Computed values

r²SCAN+rVV10 with HSE06 band edges gives P6/mmm VB2(10-11) on P-3m1 CaCd2As2(0001) (remark: this method failed a lab check: a barrier's change between two metals on one substrate) an n-type SBH of 0.305 eV and a p-type SBH of 0.600 eV.
r²SCAN+rVV10 with HSE06 band edges predicts that a molybdenum vacancy in 2H-MoTe2 (space group #194) (Δμ at the growth limit of lowest defect ΔHf) has a formation energy with the Fermi level at midgap of 2.93 eV.
hybrid DFT (HSE06) gives Sr3Cu2O4I2 (space group #139) a largest sphere-integrated Cu moment magnitude of 0.66 μ_B.
HSE06 with spin-orbit coupling gives spinel ZnCo2O4 (at the r2SCAN+U geometry) a computed E_gap of 3.99 eV. Measurements on ZnCo2O4 (Fd-3m) find a band gap of 1.3 eV (film, x-ray photoemission and absorption with optical spectroscopy).
SevenNet-0 (machine-learned potential) gives Fe3Ni2 (space group #123) a ΔHf of -0.03 eV per atom.
DFT (r2SCAN) gives the dilute limit of Al doping in FeB-type HfSi an E_sol(Al_Hf) of 1.57 eV, an enthalpy of solution of Al substituting for Hf at the solubility limit of 1.57 eV and a change in supercell volume on replacing one hafnium atom with aluminum of -2.1 Å3.
hybrid DFT (HSE06) predicts that BaThTe4 (space group #12) has a computed E_gap of 0.00 eV.
r²SCAN+U gives FeInCr2O8 (space group C2/m) an elastic constant C11 of 116 GPa, an elastic constant C12 of 75.1 GPa, an elastic constant C13 of 35.6 GPa, an elastic constant C22 of 230 GPa, an elastic constant C23 of 77.1 GPa and an elastic constant C33 of 141 GPa.
DFT (r2SCAN) gives La2Te4SO14 (space group #2) an elastic constant C24 of 3.4 GPa, an elastic constant C25 of 1.4 GPa, an elastic constant C26 of -1.5 GPa, an elastic constant C34 of 9.7 GPa, an elastic constant C35 of 6.7 GPa and an elastic constant C36 of 5.1 GPa.
DFT (r2SCAN) gives Sr2RuRhGe2 (space group P-4m2) (remark: metallic, and in good metals electrons carry most of the heat) a κe at 300 K (Wiedemann–Franz, PBEsol) of 17 W/mK, a Pugh ratio (K/G) of 1.32, a longitudinal wave speed cL of 3.85 km s⁻¹, a sound velocity vT (shear mode) of 2.36 km s⁻¹, a mean sound speed of 2.60 km s⁻¹, a characteristic Debye temperature Θ of 272 K and a κ_min of 0.59 W/mK.
DFT (r2SCAN) gives the (114) facet of InAlCl4 (space group #88) (remark: perhaps lowered by a distortion) a surface formation energy of 0.09 J/m².
r²SCAN+rVV10 shifted to the HSE06 gap gives Rb2TaI2Br4 (space group #69) a computed optical absorption onset relative to Eg of 0.43 eV, a photon energy hν at the 10 per micron onset of direct absorption of 2.58 eV, an optical absorption coefficient for vertical transitions at a wavelength of 589 nm of 0.14 per μm and an ideal solar cell efficiency for a 0.5 μm thick absorber with direct absorption only of 6.6 %.
DFT (r2SCAN) gives Lu2NiB3C3Bi (space group R3) a shear modulus of elasticity of 65 GPa and a Young's modulus of elasticity of 162 GPa.
r²SCAN+U gives a random substitutional alloy of Y2Mo1.25Ti0.75O7 (space group #88) an alloy mixing energy E_mix of 5.8 meV atom⁻¹, a ΔH_mix/[x(1 − x)] of 0.136 eV per shared site, a total spin moment per atom of 0.23 μB/atom, a D_calc of 5.54 g/cm^3 and a relative excess volume V^E/V_Vegard of 0.1 %.
DFT (r2SCAN) predicts that HfTaNiP (space group P21/m) has an average volume per atom of 15.1 Å3/atom.
r²SCAN+rVV10 predicts that C8H18MnN16O6 (space group #2) has a Weiss temperature θW of -0.39 K.
HSE06+SOC gives p-type transport in ZnIn2GeN4 (space group #121) a thermopower at 900 K for a doping level of 1e+18 cm⁻³ of 785 μV/K, a thermopower at 900 K for a doping level of 1e+19 cm⁻³ of 587 μV/K, a thermopower at 900 K for a doping level of 1e+20 cm⁻³ of 390 μV/K and a thermopower at 900 K for a doping level of 1e+21 cm⁻³ of 206 μV/K.
DFT (r2SCAN) gives Ca2Y3Sn4 (space group P21/c) an average volume per atom of 29.5 Å3/atom.
DFT (r2SCAN) predicts that La2AgAu (space group Pmc21) has a ΔHf of -0.59 eV per atom.
hybrid DFT (HSE06) gives CsNaSiF6 (space group #149) a computed E_gap of 8.73 eV.
r²SCAN+rVV10 gives SiAlON glass (35.2 at.% Si, 1.9 at.% Al, 42.1 at.% O and 20.8 at.% N) (remark: a learned potential made the glass; this method failed its lab check; its conductivities tend to be low) a harmonic (Allen-Feldman) thermal conductivity at 600 K of 1.28 W/mK.
r²SCAN+rVV10 gives MnThTe3 (space group #63) (remark: without LO-TO splitting) a highest phonon wavenumber at q = 0 (without LO–TO splitting) of 215 1/cm.
DFT (r2SCAN) predicts that BaAg6In4 (space group P-6) has a shear modulus of elasticity of 17.9 GPa, a Young's modulus of elasticity of 49.1 GPa, a Poisson's ratio σ of 0.37, a D_calc of 8.27 g/cm^3, a bulk modulus B of 63.6 GPa and a universal anisotropy of 1.1.
DFT (PBEsol) gives Ta2Ir5RuGe4 (space group #139) ((001) in-plane biaxial strain of +2.4%, no out-of-plane cell relaxation) a computed E_gap of 0.00 eV.
r²SCAN+rVV10 predicts that VSbSe (space group #12) has a ρλ along the worst axis of 185 ×10⁻¹⁶ Ω m².
r²SCAN+U+rVV10 gives Cs2NaNiCl6 (space group #164) a spin polarization P of the electric current of 100 %.
hybrid DFT (HSE06) predicts that the vacancy–zinc complex (V_As–Zn_Ga) in GaAs (remark: the host may rearrange around Zn_Ga–v_As(-2); v_As can rearrange into a lower defect) has a pair binding energy (Zn_Ga′ + V_As′ → (Zn_Ga–V_As)′′, positive if bound) of 0.06 eV.
hybrid DFT (HSE06) predicts that SrLaMnNbO6 (space group #7) has a high-frequency dielectric constant of 4.45, a n of 2.11, a linear birefringence of 0.024, a below-gap reflectance of 0.127 and an electronic part of the polarisability (αel) of 16.9 Å³ per formula unit.
DFT (r2SCAN) gives Cu3AsSeS3 (space group Cm) an optical absorption per unit volume of a small spherical particle in water between 400 and 700 nm of 10 μm²/μm³ and an optical absorption per unit volume of a small spherical particle in water between 700 and 1350 nm of 6.9 μm²/μm³.
DFT (r2SCAN) predicts that FePt12Al3 (space group #123) has a Vzz at the Fe nucleus of -0.77 ×10²¹ V/m² and an asymmetry parameter η of the Fe EFG tensor of 0.27.
HSEsol gives Cd31GeSe24S8 (space group Cm) a ΔHf of -0.70 eV per atom.
DFT (r2SCAN) gives PdCuSn2 (space group P-3m1) a partial DOS of Pd 4d states at EF per eV and Pd atom of 0.17, a partial DOS of Cu 3d states at EF per eV and Cu atom of 0.088, a partial DOS of Sn 5s states at EF per eV and Sn atom of 0.061 and a partial DOS of Sn 5p states at EF per eV and Sn atom of 0.38.